1. rhombohedral K3Tl3MnBr8 (space group R-3m): r2SCAN+U+rVV10 asymptotic Curie temperature -1.4 K
2. rhombohedral RaTl2Po2 (space group R-3m): HSE06+D3 enthalpy of formation -0.7 eV atom⁻¹
3. ScHf4N5 (space group R-3m): DFT-r2SCAN real dielectric function ε1(633 nm) -13, imaginary part of the dielectric function at 633 nm 1.4
4. monoclinic InNb3O9 (space group P21), hole carriers: HSE06 + SOC (remark: The holes are so heavy that they may hop rather than move in bands, which the calculation assumes) Seebeck coefficient α for a doping density of 1e+18/cm³ at 900 K 868 μV K⁻¹, Seebeck coefficient α for a doping density of 1e+19/cm³ at 900 K 670 μV K⁻¹, Seebeck coefficient α for a doping density of 1e+20/cm³ at 900 K 471 μV K⁻¹, Seebeck coefficient α for a doping density of 1e+21/cm³ at 900 K 274 μV K⁻¹
5. hexagonal CaLa2Zn6 (space group P6/mmm): DFT-r2SCAN shortest Zn–Zn distance 2.58 Å, minimum calcium–zinc bond distance d_min 3.19 Å, minimum lanthanum–zinc bond distance d_min 3.24 Å
6. Sb3PoO9 (space group Cmcm): DFT-r2SCAN computed minimum direct band gap 1.25 eV, computed band gap with SOC 0.59 eV
7. hcp Sc (space group P63/mmc): revPBE+D3 a-axis lattice constant 3.253 Å, c-axis length 5.047 Å; vs experiment: a = 3.31 Å (hcp)
8. spinel ZnSc2S4, at 600 K: DFT-r2SCAN frequency at which the normalised accumulated lattice thermal conductivity reaches 50% 43 1/cm, frequency at which the normalised accumulated lattice thermal conductivity reaches 90% 135 1/cm
9. rhombohedral vanadium monotelluride (VTe) (space group R-3m): r2SCAN+rVV10 ρ 6.39 g/cm³, cohesive energy 4.22 eV atom⁻¹
10. LaRhC2 (space group P41), (100) surface, ending in Rh2C3 over La2C: DFT-r2SCAN vacuum work function 4.0 eV
11. tetragonal Ba4GeP (space group I41/amd): DFT-r2SCAN net magnetization 0.2 Bohr magnetons per atom
12. tetragonal Pb2Fe2OS2F2 (space group I4/mmm), at 4 GPa: DFT-r2SCAN (remark: without LO-TO splitting) highest phonon wavenumber at q = 0 (without LO–TO splitting) 561 1/cm